## Sr4Rh7P6 (space group Im-3m, #229)
r2SCAN results
calculated band-gap energy: 0.00 eV

## SrMgFe(PO4)2 (space group P-1, #2)
HSE06 results
calculated band-gap energy: 4.02 eV

## AcLaTl2Se2S2 (space group P2/m, #10), shear strain of +1.5% between the [010] and [100] directions
r2SCAN-L results
calculated band-gap energy: 2.16 eV

## Ca3Cu2 (space group P-3m1, #164)
optPBE-vdW results
calculated band-gap energy: 0.00 eV

## BaMnTeO6 (space group P312, #149)
HSE06 results
calculated band-gap energy: 4.27 eV

## Cu2CdO4 (space group I41/a, #88), under biaxial strain of +1.5% in the (001) plane
WC results
calculated band-gap energy: 0.23 eV

## Hf4NiPt3 (space group Pm, #6)
r2SCAN results
calculated band-gap energy: 0.00 eV

## C9H10N2S2 (space group P-1, #2)
HSE06 results
calculated band-gap energy: 3.07 eV

## Si2GeSn (space group R3m)
OFR2 results
remark: doubtful: the gap is so narrow that the bands may be crossed or inverted
calculated band-gap energy: 0.10 eV

## Na3Ca2NbO6 (space group Fddd, #70)
G0W0 with spin-orbit coupling results
calculated band-gap energy: 6.15 eV

## Rb2NaWF6 (space group Fm-3m, #225)
HSE06 results
calculated band-gap energy: 3.22 eV

## Co2Te3 (space group R-3c)
HSE06 results
calculated band-gap energy: 0.00 eV

## Y6CoTe5 (space group C2/m)
HSE06 results
calculated band-gap energy: 0.05 eV

## W6ZnSi (space group Pm-3, #200)
HSE06 results
calculated band-gap energy: 0.00 eV

## PbZrO3 (space group P4mm)
r2SCAN results
calculated band-gap energy: 2.60 eV

## Nb8Au (space group I4/mmm, #139), +2% (001) biaxial strain, out-of-plane dimension fixed
HSE06 results
calculated band-gap energy: 0.00 eV

## Rb2UBrCl6 (space group P1)
HSE06 results
calculated band-gap energy: 1.67 eV

## MnRh2Al3 (space group P4/mmm)
TPSS results
calculated band-gap energy: 0.00 eV

## Ca(O2)2 (space group P2/m, #10)
HSE06 results
calculated band-gap energy: 2.35 eV

## YFe2Si2B (space group P4/mmm)
r2SCAN results
calculated band-gap energy: 0.00 eV

## ordered Ga0.25Al0.75N (space group P-43m, #215)
r2SCAN results
calculated band-gap energy: 4.00 eV
measured: Ga0.25Al0.75N (alloy, P63mc): band gap 5.2 eV (film, doped, 295 K, photoluminescence)

## Na2LiHoCl6 (space group R3, #146)
r2SCAN+rVV10 results
remark: 4f levels left out
calculated band-gap energy: 5.92 eV

## K2Mg3SiP4 (space group C222, #21)
HSE06 results
calculated band-gap energy: 1.96 eV

## Mn5Rh6In (space group Immm)
r2SCAN results
calculated band-gap energy: 0.00 eV

## ordered BaHf0.25Ti0.75O3 (space group I4mm, #107)
HSE06 results
calculated band-gap energy: 3.61 eV

## RhIr2 (space group I4/mmm, #139), fixed RhCu2 cell
vdW-DF2 results
calculated band-gap energy: 0.00 eV

## ZrRu5Si4 (space group P4/mmm, #123), shear strain of +2.25% between the [001] and [100] directions
HSE06 results
calculated band-gap energy: 0.00 eV

## Sc3S (space group Cmcm, #63)
revTPSS results
calculated band-gap energy: 0.00 eV

## He (space group Fm-3m, #225)
HSE06 results
remark: HSE06's gap comes out well under the semilocal one, so its electrons may have settled in another state
calculated band-gap energy: 17.31 eV

## TiPdSi (space group P-62m, #189)
HSE06 results
calculated band-gap energy: 0.00 eV

## LiPd2In (space group Fm-3m, #225), fixed ZrPd2In cell
rMS-RPBEl results
calculated band-gap energy: 0.00 eV

## C3H3BrN2 (space group P21/c, #14)
HSE06 results
calculated band-gap energy: 5.22 eV